Q: What does PBEsol+DMFT give for Ni2Pt2Al (C2/m)?
A: The γel is 19.360 mJ/(mol K²).

Q: What does PBEsol+DMFT give for Fe3GaSn2 (P6/mmm)?
A: The γel is 177.06 mJ/(mol K²).

As measured, Pt0.5Ni0.5 (alloy, disordered fcc, Fm-3m) has a Sommerfeld coefficient of 12.81 mJ/(mol K²) (polycrystal, disordered, low-temperature specific heat).
Q: What does PBEsol+DMFT give for NiPt (Pm-3m)?
A: The γel is 15.156 mJ/(mol K²).

Task: estimate the PET-OMAD-S (machine-learned potential) result for BaTaO3 (Pm-3m).
Answer: average linear thermal expansion coefficient at 300 K 5.571 ppm/K, thermodynamic Grüneisen parameter γth at 300 K 1.284, constant-pressure heat capacity (Cp) at 300 K 102.65 J/(mol K) and absolute entropy at 298.15 K 116.15 J/(mol K)

Q: What does r2SCAN+rVV10 give for (In2O3)0.835(SiO2)0.165 glass (remark: a learned potential made the glass)?
A: The vibrational entropy at 300 K is 2.63 k_B per atom and the vibrational zero-point energy is 64.1 meV per atom.

Q: What does r2SCAN+U give for Sr2VMoO6 (P4/mmm)?
A: The ΔE_hull is 24 meV per atom, the total DOS at the Fermi energy is 0.13 per eV per atom, the unrenormalised electronic heat capacity coefficient is 3.1 mJ/(mol K²) and the crystal density is 5.69 g/cc.

Task: estimate the DFT (r2SCAN) result for BaLa3Au4 (Pm).
Answer: ΔE_hull 36 meV per atom, cohesion energy 4.28 eV/atom, total DOS at the Fermi energy 0.91 per eV per atom, unrenormalised electronic heat capacity coefficient 17.12 mJ/(mol K²), crystal density 9.68 g/cc and formation energy with SOC -0.855 eV/atom

Q: What does DFT (r2SCAN) give for ZnGa3Al2 (P-1)?
A: The ΔE_hull is 113 meV per atom, the cohesion energy is 2.75 eV/atom, the total DOS at the Fermi energy is 0.34 per eV per atom, the unrenormalised electronic heat capacity coefficient is 4.86 mJ/(mol K²) and the crystal density is 5.41 g/cc.

Task: estimate the DFT (r2SCAN) result for CrCoRh2 (I4/mmm).
Answer: ΔE_hull 46 meV per atom, cohesion energy 4.84 eV/atom, total DOS at the Fermi energy 0.72 per eV per atom, unrenormalised electronic heat capacity coefficient 6.76 mJ/(mol K²) and crystal density 9.99 g/cc

Q: What does PBEsol+DMFT give for LaCo2AsN (Cmcm)?
A: The γel is 33.775 mJ/(mol K²).

Task: estimate the PBEsol+DMFT result for Ba2CoN2 (C2/m).
Answer: γel 42.960 mJ/(mol K²)

Q: What does DFT (r2SCAN) give for MgPtGa6 (C2/m)?
A: The ΔE_hull is 119 meV per atom, the cohesion energy is 3.25 eV/atom, the total DOS at the Fermi energy is 0.32 per eV per atom, the unrenormalised electronic heat capacity coefficient is 6.00 mJ/(mol K²), the crystal density is 7.19 g/cc and the formation energy with SOC is -0.193 eV/atom.

Task: estimate the a learned potential, harmonic, at constant volume, on a structure that the potential relaxed and DFT didn't result for Ba3LaFeTi3O12 (R3m).
Answer: MLIP harmonic CV(298 K) 402 J/(mol K)

Task: estimate the DFT (r2SCAN) result for Mn2Pd6B (Fm-3m).
Answer: ΔE_hull 0.0 meV per atom, cohesion energy 4.59 eV/atom, total DOS at the Fermi energy 0.18 per eV per atom, unrenormalised electronic heat capacity coefficient 3.78 mJ/(mol K²) and crystal density 9.79 g/cc

Q: What does DFT (r2SCAN) give for Rh6PtGa (C2/m)?
A: The ΔE_hull is 25 meV per atom, the cohesion energy is 5.33 eV/atom, the total DOS at the Fermi energy is 1.16 per eV per atom, the unrenormalised electronic heat capacity coefficient is 21.84 mJ/(mol K²), the crystal density is 13.14 g/cc and the formation energy with SOC is -0.182 eV/atom.

Q: What does PBEsol+DMFT give for La4Co2Zn2Cd (P2/m)?
A: The γel is 18.468 mJ/(mol K²).

Q: What does r2SCAN+U give for Ba3Fe2HfO9 (P-3m1)?
A: The ΔE_hull is 46 meV per atom, the total DOS at the Fermi energy is 0.09 per eV per atom, the unrenormalised electronic heat capacity coefficient is 3.3 mJ/(mol K²), the crystal density is 7.16 g/cc and the formation energy with SOC is -2.672 eV/atom.

Measurements on BaB6 (Pm-3m) find a density of 4.39 g/cm³.
Q: What does DFT (r2SCAN) give for BaB6 (Pm-3m)?
A: The ΔE_hull is 0.0 meV per atom, the cohesion energy is 6.10 eV/atom, the total DOS at the Fermi energy is 0.01 per eV per atom, the unrenormalised electronic heat capacity coefficient is 0.14 mJ/(mol K²) and the crystal density is 4.32 g/cc.

Q: What does r2SCAN+rVV10 give for K2NaGaP2 (Ibam)?
A: The Cv (T = 50 K) is 43.8 J/(mol K), the Cv (T = 100 K) is 94.2 J/(mol K), the Cv (T = 200 K) is 130.2 J/(mol K), the Cv (T = 298 K) is 140.4 J/(mol K), the Cv (T = 600 K) is 147.0 J/(mol K) and the Cv (T = 1000 K) is 148.8 J/(mol K).

Experimentally, CH2N4 (P1) has a standard entropy of 96.39 J/(mol K) (298.15 K, vacuum adiabatic calorimetry from 5 K).
Task: estimate the r2SCAN+rVV10 result for CH2N4 (P1).
Answer: vibrational contribution to the entropy at 50 K 13.3 J/(mol K), vibrational contribution to the entropy at 100 K 34.3 J/(mol K), vibrational contribution to the entropy at 200 K 65.1 J/(mol K), vibrational contribution to the entropy at 298 K 88.2 J/(mol K), vibrational contribution to the entropy at 600 K 149.8 J/(mol K) and vibrational contribution to the entropy at 1000 K 215.6 J/(mol K)

Q: What does DFT (r2SCAN) give for Ba2RhPdGe (P4/nmm)?
A: The ΔE_hull is 52 meV per atom, the cohesion energy is 4.14 eV/atom, the total DOS at the Fermi energy is 0.37 per eV per atom, the unrenormalised electronic heat capacity coefficient is 4.35 mJ/(mol K²) and the crystal density is 6.30 g/cc.

Q: What does DFT (r2SCAN) give for Dy3S2Cl5 (Pnma)?
A: The vibrational contribution to the entropy at 50 K is 44 J/(mol K), the vibrational contribution to the entropy at 100 K is 126 J/(mol K), the vibrational contribution to the entropy at 200 K is 259 J/(mol K), the vibrational contribution to the entropy at 298 K is 349 J/(mol K), the vibrational contribution to the entropy at 600 K is 518 J/(mol K) and the vibrational contribution to the entropy at 1000 K is 644 J/(mol K).

Task: estimate the DFT (r2SCAN) result for CaCoRuP2 (I-4m2).
Answer: ΔE_hull 39 meV per atom, cohesion energy 4.88 eV/atom, total DOS at the Fermi energy 0.37 per eV per atom, unrenormalised electronic heat capacity coefficient 4.40 mJ/(mol K²) and crystal density 5.45 g/cc

Task: estimate the DFT (r2SCAN) result for CaMg2 (I4/mmm).
Answer: ΔE_hull 75 meV per atom, cohesion energy 1.89 eV/atom, total DOS at the Fermi energy 0.46 per eV per atom, unrenormalised electronic heat capacity coefficient 3.27 mJ/(mol K²) and crystal density 1.75 g/cc

Q: What does DFT (r2SCAN) give for Ag3Sn with iron occupying 4 out of 18 silver sites and gallium occupying 1 out of 6 tin sites (remark: it fails the test of stability)?
A: The volumetric change from elements to compound is -5.09 %, the formation energy is 0.1034 eV/atom and the energy with respect to the most stable combination of other phases is 0.13 eV/atom.

Q: What does DFT (r2SCAN) give for AgIn4Bi (C2/m)?
A: The ΔE_hull is 109 meV per atom, the cohesion energy is 2.41 eV/atom, the total DOS at the Fermi energy is 0.38 per eV per atom, the unrenormalised electronic heat capacity coefficient is 5.28 mJ/(mol K²), the crystal density is 8.12 g/cc and the formation energy with SOC is 0.042 eV/atom.

Task: estimate the PBEsol+DMFT result for SrCo2N2 (I4/mcm).
Answer: γel 2.610 mJ/(mol K²)

Task: estimate the PBEsol+DMFT result for Ni4InSb (C2/m).
Answer: γel 12.024 mJ/(mol K²)

Task: estimate the DFT (r2SCAN) result for Pb3O(OH)2I2 (C2/m).
Answer: Cv (T = 50 K) 98 J/(mol K), Cv (T = 100 K) 141 J/(mol K), Cv (T = 200 K) 186 J/(mol K), Cv (T = 298 K) 206 J/(mol K), Cv (T = 600 K) 225 J/(mol K) and Cv (T = 1000 K) 232 J/(mol K)

Task: estimate the PET-OMAD-S (machine-learned potential) result for Ga3NP2 (Imm2).
Answer: lowest zone-center optical phonon frequency (negative if imaginary) 104.3 cm⁻¹, average linear thermal expansion coefficient at 300 K 5.423 ppm/K, thermodynamic Grüneisen parameter γth at 300 K 0.791, constant-pressure heat capacity (Cp) at 300 K 126.00 J/(mol K) and absolute entropy at 298.15 K 142.92 J/(mol K)

Q: What does r2SCAN+U give for TaVO4 (I41md)?
A: The Cv (T = 50 K) is 13.2 J/(mol K), the Cv (T = 100 K) is 40.8 J/(mol K), the Cv (T = 200 K) is 87.6 J/(mol K), the Cv (T = 298 K) is 112.2 J/(mol K), the Cv (T = 600 K) is 138.0 J/(mol K) and the Cv (T = 1000 K) is 145.2 J/(mol K).

Q: What does PBEsol+DMFT give for Fe3B (I-42m) (-1.5% equibiaxial strain in (001))?
A: The γel is 37.840 mJ/(mol K²).